Simulation summary

DFT-PBEsol run on trigonal intermetallic AgAl in #164 finished: entropy at 298.15 K = 71.04 J/(mol K)
DFT-PBEsol run on tetragonal intermetallic CuAl3 in #123 finished: entropy at 298.15 K = 114.08 J/(mol K)
DFT-PBEsol run on tetragonal GeSi3 in #115 finished: entropy at 298.15 K = 90.52 J/(mol K)
PET-OMAD-S (machine-learned potential) run on trigonal gallium aluminum arsenide GaAl2As3 in #156 finished: entropy at 298.15 K = 181.14 J/(mol K)
DFT-PBEsol run on hexagonal beryllium (Be) in #194 finished: entropy at 298.15 K = 8.760 J/(mol K) [expt.: standard entropy = 2.28 cal/(mol K)]
PET-OMAD-S (machine-learned potential) run on wurtzite boron nitride (BN) finished: entropy at 298.15 K = 7.326 J/(mol K) [expt.: BN (P63/mmc): standard entropy = 15 J/(mol K) (298.15 K, evaluated compilation)]
DFT-PBEsol run on AlB2-type tantalum diboride (TaB2) in #191 finished: entropy at 298.15 K = 47.43 J/(mol K) [expt.: standard entropy = 44.4 J/(mol K) (298 K)]
DFT-PBEsol run on wurtzite indium antimonide (InSb), started as Cmc21 finished: entropy at 298.15 K = 89.46 J/(mol K) [expt.: InSb (F-43m): standard entropy = 86.2 J/(mol K) (298.15 K, evaluated compilation)]
DFT-PBEsol run on niccolite (nickel arsenide) (NiAs) finished: entropy at 298.15 K = 66.60 J/(mol K) [expt.: standard entropy = 45.4 J/(mol K) (298.15 K)]
DFT-PBEsol run on D022 Ni3Ta finished: entropy at 298.15 K = 118.84 J/(mol K)
DFT-PBEsol run on cubic intermetallic K3Ba in #225 finished: entropy at 298.15 K = 248.92 J/(mol K)
PET-OMAD-S (machine-learned potential) run on rhombohedral zinc germanium nitride (ZnGeN2) in #160 finished: entropy at 298.15 K = 73.32 J/(mol K)